Q: What does r2SCAN give for Cu<sub>2</sub>AgO<sub>4</sub> (space group I4<sub>1</sub>/a)?
A: The E above hull is 59 meV per atom, the atomisation energy per atom is 3.60 eV/atom, the electronic DOS g(E<sub>F</sub>) is 0.44 per eV per atom, the bare linear specific-heat coefficient γ<sub>b</sub> is 7.21 mJ/(mol K²) and the crystallographic density D<sub>x</sub> is 6.59 g/cm3.

Q: What does r2SCAN give for Nd3RuO7 (space group Amm2)?
A: The phonon entropy S<sub>ph</sub>(50 K) is 24 J/(mol K), the phonon entropy S<sub>ph</sub>(100 K) is 70 J/(mol K), the phonon entropy S<sub>ph</sub>(200 K) is 167 J/(mol K), the phonon entropy S<sub>ph</sub>(298 K) is 248 J/(mol K), the phonon entropy S<sub>ph</sub>(600 K) is 417 J/(mol K) and the phonon entropy S<sub>ph</sub>(1000 K) is 551 J/(mol K).

Task: estimate the r2SCAN result for TlBS<sub>3</sub> (space group P2<sub>1</sub>/c).
Answer: isochoric heat capacity C<sub>V</sub> at T = 50 K 39.0 J/(mol K), isochoric heat capacity C<sub>V</sub> at T = 100 K 59.0 J/(mol K), isochoric heat capacity C<sub>V</sub> at T = 200 K 86.0 J/(mol K), isochoric heat capacity C<sub>V</sub> at T = 298 K 101.0 J/(mol K), isochoric heat capacity C<sub>V</sub> at T = 600 K 117.0 J/(mol K) and isochoric heat capacity C<sub>V</sub> at T = 1000 K 122.0 J/(mol K)

Task: estimate the PBEsol+DMFT result for the (100) surface of WPt2Ni (space group I4/mmm) (3.8 Å film).
Answer: electronic specific heat coefficient C<sub>el</sub>/T 13.404 mJ/(mol K²)

Q: What does PBEsol+DMFT give for the (110) Sn<sub>2</sub>Ni<sub>3</sub>Sb surface (space group Cmcm) (slab thickness = 5.9 Å)?
A: The electronic specific heat coefficient C<sub>el</sub>/T is 9.330 mJ/(mol K²).

Task: estimate the PBEsol result for Na8SeS3 (space group Pm-3m).
Answer: average electronic part of the relative permittivity 3.659, coefficient of linear expansion at room temperature averaged over the three principal axes 25.21 ppm/°C, mode-averaged Grüneisen parameter at room temperature 1.321, heat capacity at constant pressure (300 K) 291.7 J/(mol K), entropy at 298.15 K 396.1 J/(mol K) and directionally averaged long-wavelength refractive index 1.913

Q: What does r²SCAN, harmonic give for VTi<sub>5</sub>C<sub>6</sub> (space group C2/m)?
A: The entropy of lattice vibrations at 298 K at the r2SCAN level is 154 J/(mol K), the r2SCAN frequency of the highest-lying Γ phonon before the LO-TO correction is 749 cm⁻¹, the most negative vibrational frequency with the r2SCAN meta-GGA (0 if all frequencies are real) is 0 cm⁻¹, the minimum optical phonon frequency at q = 0 (r2SCAN, imaginary given as negative) is 217 cm⁻¹, the phonon DOS centroid (r2SCAN) is 446 cm⁻¹ and the r2SCAN ZPE is 83.0 meV per atom.

Q: What does r2SCAN give for TiZrSbAs (space group P-3m1)?
A: The E above hull is 10 meV per atom, the atomisation energy per atom is 4.93 eV/atom, the electronic DOS g(E<sub>F</sub>) is 0.36 per eV per atom, the bare linear specific-heat coefficient γ<sub>b</sub> is 3.36 mJ/(mol K²), the crystallographic density D<sub>x</sub> is 6.71 g/cm3 and the E<sub>form</sub> (SOC) is -0.985 eV/atom.

Q: What does r2SCAN give for calcium dodecaboride (CaB<sub>12</sub>) (space group Fm-3m)?
A: The E above hull is 112 meV per atom, the atomisation energy per atom is 6.02 eV/atom, the electronic DOS g(E<sub>F</sub>) is 0.013 per eV per atom, the bare linear specific-heat coefficient γ<sub>b</sub> is 0.4 mJ/(mol K²) and the crystallographic density D<sub>x</sub> is 2.67 g/cm3.

Task: estimate the r2SCAN result for Ti3ZnN (space group Cmcm).
Answer: phonon entropy S<sub>ph</sub>(50 K) 4.5 J/(mol K), phonon entropy S<sub>ph</sub>(100 K) 24.5 J/(mol K), phonon entropy S<sub>ph</sub>(200 K) 72.0 J/(mol K), phonon entropy S<sub>ph</sub>(298 K) 111.0 J/(mol K), phonon entropy S<sub>ph</sub>(600 K) 189.5 J/(mol K) and phonon entropy S<sub>ph</sub>(1000 K) 251.5 J/(mol K)

Task: estimate the r2SCAN result for a-Mg<sub>70</sub>Zn<sub>27</sub>Ag<sub>3</sub> (remark: a learned potential made the glass).
Answer: vibrational entropy S<sub>vib</sub> at room temperature 4.17 k_B per atom and zero point energy E<sub>ZP</sub> 30.7 meV per atom

Q: What does PBEsol+DMFT give for PdFeBaP<sub>2</sub> (space group F222) (cell parameters taken from BaFeNiP<sub>2</sub>)?
A: The electronic specific heat coefficient C<sub>el</sub>/T is 17.620 mJ/(mol K²).

Task: estimate the r2SCAN result for CuRhSc<sub>2</sub> (space group Fm-3m).
Answer: E above hull 17 meV per atom, atomisation energy per atom 5.00 eV/atom, electronic DOS g(E<sub>F</sub>) 0.60 per eV per atom, bare linear specific-heat coefficient γ<sub>b</sub> 5.72 mJ/(mol K²) and crystallographic density D<sub>x</sub> 6.34 g/cm3

Q: What does r2SCAN give for GeV4Se8 (space group Imm2)?
A: The E above hull is 4 meV per atom, the atomisation energy per atom is 4.13 eV/atom, the electronic DOS g(E<sub>F</sub>) is 0.39 per eV per atom, the bare linear specific-heat coefficient γ<sub>b</sub> is 12.0 mJ/(mol K²) and the crystallographic density D<sub>x</sub> is 5.38 g/cm3.
In the lab, GeV4Se8 (cubic, F-43m) shows a density of 5.787 g/cm³ (calculated from X-ray cell).

Q: What does r2SCAN give for Mn<sub>5</sub>Si<sub>3</sub> (space group I4/mcm)?
A: The E above hull is 61 meV per atom, the atomisation energy per atom is 4.09 eV/atom, the electronic DOS g(E<sub>F</sub>) is 0.47 per eV per atom, the bare linear specific-heat coefficient γ<sub>b</sub> is 8.80 mJ/(mol K²) and the crystallographic density D<sub>x</sub> is 5.91 g/cm3.
In the lab, Mn5Si3 (hexagonal, P63/mcm) shows a density of 6.02 g/cm³ (theoretical density).

Q: What does r2SCAN give for Ni<sub>2</sub>TlS<sub>2</sub> (space group I4/mmm)?
A: The E above hull is 55 meV per atom, the atomisation energy per atom is 3.85 eV/atom, the electronic DOS g(E<sub>F</sub>) is 0.66 per eV per atom, the bare linear specific-heat coefficient γ<sub>b</sub> is 7.85 mJ/(mol K²), the crystallographic density D<sub>x</sub> is 6.97 g/cm3 and the E<sub>form</sub> (SOC) is -0.365 eV/atom.
Experiment gives Ni2TlS2 (I4/mmm) a Sommerfeld coefficient of 30.55 mJ/(mol K²) (below 6 K, from the heat capacity, on a single crystal).

Q: What does PET-OMAD-S (machine-learned potential) give for hcp barium metal (Ba) (space group P6<sub>3</sub>/mmc)?
A: The entropy at 298.15 K is 63.89 J/(mol K).
Experimentally, Ba (bcc, Im-3m) has a standard entropy of 62.8 J/(mol K) (298 K).

Q: What does PBEsol+DMFT give for Co<sub>2</sub>RuGeSi<sub>2</sub> (space group Amm2)?
A: The electronic specific heat coefficient C<sub>el</sub>/T is 19.188 mJ/(mol K²).

Q: What does r²SCAN+DMFT at 600 K with a fixed double counting give for GaCo<sub>3</sub>Ge<sub>3</sub> (space group P-1) (double counting: fixed, bands: r2scan, kelvin: 600)?
A: The magnetic-ion character at the poorer band edge in DMFT, set to 0 if gapless or if a wide band determines the gap is 0.00 % and the electronic heat capacity coefficient by DMFT is 2.8 mJ/(mol K²).

Task: estimate the PBEsol+DMFT result for Pt<sub>2</sub>MoW (space group I4/mmm) (cell parameters taken from WMoRh<sub>2</sub>).
Answer: electronic specific heat coefficient C<sub>el</sub>/T 8.640 mJ/(mol K²)

Q: What does r²SCAN+U+rVV10 give for Ag2PbCuBr6 (space group P1)?
A: The E above hull is 60 meV per atom, the electronic DOS g(E<sub>F</sub>) is 0.32 per eV per atom, the bare linear specific-heat coefficient γ<sub>b</sub> is 7.6 mJ/(mol K²), the crystallographic density D<sub>x</sub> is 5.84 g/cm3 and the E<sub>form</sub> (SOC) is -0.537 eV/atom.

Q: What does r2SCAN give for Cu2FeSnS4 (space group P-42m)?
A: The E above hull is 19 meV per atom, the atomisation energy per atom is 3.92 eV/atom, the electronic DOS g(E<sub>F</sub>) is 0.013 per eV per atom, the bare linear specific-heat coefficient γ<sub>b</sub> is 0.24 mJ/(mol K²), the crystallographic density D<sub>x</sub> is 4.54 g/cm3 and the E<sub>form</sub> (SOC) is -0.476 eV/atom.
Experiment gives Cu2FeSnS4 (I-42m) a formation enthalpy of -0.5406 eV/atom (298.15 K, calorimetry of reaction from binary sulfides). Experiment gives Cu2FeSnS4 (stannite, I-42m) a density of 4.4 g/cm³ (average for mineral).

Task: estimate the PBEsol+DMFT result for TaCo2Al (space group Fm-3m) (+2% biaxial strain in the (110) plane, other dimensions held).
Answer: electronic specific heat coefficient C<sub>el</sub>/T 21.404 mJ/(mol K²)

Task: estimate the PBEsol+DMFT result for CoLaSi<sub>2</sub> (space group Cmcm).
Answer: electronic specific heat coefficient C<sub>el</sub>/T 15.868 mJ/(mol K²)

Task: estimate the PBEsol+DMFT result for Sn<sub>3</sub>Ni<sub>3</sub>Cu (space group Cm).
Answer: electronic specific heat coefficient C<sub>el</sub>/T 8.470 mJ/(mol K²)

Q: What does r²SCAN+rVV10 give for amorphous Si62Ca29Zr9 oxide (remark: a learned potential made the glass)?
A: The vibrational entropy S<sub>vib</sub> at room temperature is 1.97 k_B per atom and the zero point energy E<sub>ZP</sub> is 90.2 meV per atom.

Q: What does r²SCAN+rVV10 give for Ba<sub>2</sub>P<sub>7</sub>Cl (space group P2<sub>1</sub>/m)?
A: The phonon entropy S<sub>ph</sub>(50 K) is 46 J/(mol K), the phonon entropy S<sub>ph</sub>(100 K) is 118 J/(mol K), the phonon entropy S<sub>ph</sub>(200 K) is 231 J/(mol K), the phonon entropy S<sub>ph</sub>(298 K) is 314 J/(mol K), the phonon entropy S<sub>ph</sub>(600 K) is 476 J/(mol K) and the phonon entropy S<sub>ph</sub>(1000 K) is 601 J/(mol K).

Task: estimate the r2SCAN result for monoclinic silver(I) thiocyanate (AgSCN).
Answer: phonon entropy S<sub>ph</sub>(50 K) 27.6 J/(mol K), phonon entropy S<sub>ph</sub>(100 K) 56.8 J/(mol K), phonon entropy S<sub>ph</sub>(200 K) 98.8 J/(mol K), phonon entropy S<sub>ph</sub>(298 K) 128.8 J/(mol K), phonon entropy S<sub>ph</sub>(600 K) 187.2 J/(mol K) and phonon entropy S<sub>ph</sub>(1000 K) 233.6 J/(mol K)
In experiments on AgSCN (C2/c), the standard entropy is 131 J/(mol K) (298 K).

Task: estimate the r²SCAN+DMFT at 600 K with a fixed double counting result for MgCu2-type Ni<sub>2</sub>Y.
Answer: magnetic-ion character at the poorer band edge in DMFT, set to 0 if gapless or if a wide band determines the gap 0.00 % and electronic heat capacity coefficient by DMFT 2.7 mJ/(mol K²)

Q: What does PBEsol+DMFT give for A15 AlV<sub>3</sub>?
A: The electronic specific heat coefficient C<sub>el</sub>/T is 31.336 mJ/(mol K²).

Task: estimate the r2SCAN result for Ga<sub>9</sub>Co<sub>3</sub>Yb<sub>2</sub> (space group Cmcm).
Answer: E above hull 5 meV per atom, atomisation energy per atom 3.53 eV/atom, electronic DOS g(E<sub>F</sub>) 0.64 per eV per atom, bare linear specific-heat coefficient γ<sub>b</sub> 21.3 mJ/(mol K²), crystallographic density D<sub>x</sub> 8.91 g/cm3 and E<sub>form</sub> (SOC) -0.410 eV/atom

Task: estimate the PBEsol+DMFT result for Ru2Rh4CoCu (space group C222).
Answer: electronic specific heat coefficient C<sub>el</sub>/T 38.016 mJ/(mol K²)